Simulation summary

compound, symmetry, system, functional, remark, result, expt.
Al2GaInN3P, No. 46, -, r2SCAN, -, theoretical band gap 0.24 eV, -
Nb5Ge3, I4/mcm, -, r2SCAN0, -, formation energy -0.67 eV per atom, -
HfNb2C2 (hafnium niobium carbide), No. 71, "neutral C vacancy defect, C-rich", r2SCAN, -, formation energy before relaxation 2.76 eV; total magnetic moment change ΔM 0.0 Bohr magnetons, -
alpha-AgGaO2, No. 166, -, HSE06, -, theoretical band gap 2.04 eV, "band gap = 2.5 eV (3-layer polytype, powder, diffuse reflectance)"
FMnO3Sr2, No. 129, -, r2SCAN+U, -, formation energy -3.01 eV per atom, -
O6RbScSe2, No. 186, -, r2SCAN, -, 4p-projected electron count per Rb site in the occupied bands 6.0; centre of gravity of the occupied Rb 4p states with respect to the top of the valence band -8.55 eV; 3d-projected electron count per Sc site in the occupied bands 1.2; centre of gravity of the occupied Sc 3d states with respect to the top of the valence band -3.09 eV; 4p-projected electron count per Se site in the occupied bands 2.1; centre of gravity of the occupied Se 4p states with respect to the top of the valence band -4.61 eV, -
BiCdO2Cl, P21/m, -, r2SCAN+rVV10, -, second-order elastic constant C44 43.3 GPa; second-order elastic constant C55 21.0 GPa; second-order elastic constant C66 13.8 GPa; second-order elastic constant C15 -9.4 GPa; second-order elastic constant C25 -18.7 GPa; second-order elastic constant C35 -9.5 GPa, -
Zr2Pd3Si4 (zirconium palladium silicide), No. 64, -, r2SCAN, -, optical reflectivity R at 450 nm 47 %; optical reflectivity R at 550 nm 49 %; optical reflectivity R at 633 nm 49 %; optical reflectivity R at 650 nm 50 %, -
Li2TiF6, Fm-3m, -, SCAN, doubtful, electron band mass 6.46 m0, -
C6H4Cl2N2NiS, No. 51, -, r2SCAN+rVV10, -, magnon bandwidth 30 meV; fastest spin-wave speed 3.6 km/s, -
CaAuGa6 intermetallic, No. 123, at 5 GPa, HSE06, -, theoretical band gap 0.00 eV, -
La3Cu28ZrO48, Fmm2, -, r2SCAN+U, -, volumetric mass density 6.58 g/cm^3; ΔE vs. competing phases 104 meV atom⁻¹; D(EF) 0.05 per eV per atom, -